[PBEsol] TiTaCu2 [No. 187]: (ρλ)_ab = 9.599 10⁻¹⁶ Ω m², (ρλ)_c = 8.599 10⁻¹⁶ Ω m²
[r²SCAN] RbW3Se3 [No. 176]: V/N = 24.9 Å³/atom
[HSE06@PBE] InAl2As3 [P3m1], on the lattice of GaAl2As3: calculated lowest direct bandgap = 2.075 eV
[r²SCAN] RbHF2·H2O [Pc]: mass density = 2.59 g cm⁻³, decomposition energy (negative if stable) = 33 meV per atom, cohesive energy = 3.56 eV/atom
[r²SCAN] NiRuF8 [C2/m]: mass density = 4.23 g cm⁻³, cohesive energy = 3.65 eV/atom
[PBE+D3(BJ)] TaAsBr [No. 160], ultrathin sheet, 1 layer: cleaving energy = 0.63 J m-2
[SevenNet-0 (machine-learned potential)] Pb4Sn2S4TeSe [No. 38], +0.5% biaxial strain in the (001) plane: strain energy per atom = 0.276 meV per atom, average in-plane stress (σxx + σyy)/2 (tensile > 0) = 0.306 GPa
[r2SCAN+rVV10] TiPO3F3 [P-1], no spin: mass density = 2.88 g cm⁻³, cohesive energy = 5.52 eV/atom
[PBE0@PBE] RbYTe2 [R-3m]: calculated lowest direct bandgap = 3.660 eV
[SCAN] rock-salt ZrC [Fm-3m], at 16 GPa: V/N = 12.2 Å³/atom [measured: ZrC (Fm-3m) at ambient pressure: volume = 12.98 Å³/atom (298 K, diffraction)]
[r²SCAN] MgCrO4 [No. 63], temperature: 300: maximum directional lattice thermal conductivity at 300 K from the Boltzmann transport equation with r2SCAN = 13.51 W m⁻¹ K⁻¹, lattice thermal conductivity along the least conductive direction at 300 K (r2SCAN) = 7.41 W m⁻¹ K⁻¹, κL,max/κL,min (r2SCAN, 300 K) = 1.8, isotope-pure κph at T = 300 K, averaged over directions (BTE, r2SCAN) = 9.80 W m⁻¹ K⁻¹, mean relative phonon linewidth at 300 K (r2SCAN) = 1.5 %, ratio of coherence conductivity κc to total lattice thermal conductivity κL at 300 K (BTE with the r2SCAN functional) = 3 %
[PBEsol] rock salt TaC [No. 225]: bulk modulus B = 346 GPa [measured: bulk modulus = 330 GPa (298 K, isothermal)]
[r2SCAN+rVV10] Hg2O [No. 164]: ΔEf = -0.22 eV/atom
[PET-OMAD-S (machine-learned potential)] MgCdSe2 [R-3m]: Hill shear modulus = 33.54 GPa, VRH Young's modulus = 85.99 GPa, stiffness matrix element C11 = 110.2 GPa, stiffness matrix element C12 = 40.58 GPa, stiffness matrix element C13 = 45.83 GPa, stiffness matrix element C33 = 106.4 GPa
[r2SCAN+rVV10] AgSbS2 [No. 11]: magnetic moment = 0.00 μB/atom
[r2SCAN+DMFT on the frontier bands at 600 K, paramagnetic] CuSbF7 [No. 74], bands: r2scan, kelvin: 600: paramagnetic DMFT energy gap in a low-energy model of the frontier bands = 4.6 eV, paramagnetic-state persistent on-site moment (one Cartesian component) from dynamical mean-field theory on the frontier bands = 1 μ_B, instantaneous local moment √⟨m_z²⟩ from DMFT for the frontier bands = 1 μ_B
[r2SCAN+rVV10] K2ZrTe3 [Cmc21]: calculated Eg^dir = 1.13 eV
[HSE03] alpha-CsPbBr3: calculated band gap Eg = 2.26 eV
[r2SCAN+rVV10] Hg3OCl [No. 2]: mass density = 9.31 g cm⁻³, cohesive energy = 1.65 eV/atom [measured: Hg3OCl (poyarkovite, C2/c): density = 9.88 g/cm³ (X-ray density)]
[r²SCAN] roquesite (CuInS2): static relative permittivity = 12.1 [measured: static permittivity = 10.2 (4.2 K, exciton series in photoluminescence)]
[r²SCAN] NaSbF6 [No. 148]: V/N = 15.1 Å³/atom [measured: NaSbF6 (Fm-3m): volume = 17.13 Å³/atom (diffraction)]
[PBEsol] Hf2TiC3 [No. 164]: resistivity ρ at 300 K = 14.7 μΩ cm
[r2SCAN+rVV10] Pt2SeBr2 [Immm]: ΔEf = -0.31 eV/atom
[PBE] Pt2Al3 [No. 164], +0.5% uniaxial strain along [0001]: V/N = 16.5 Å³/atom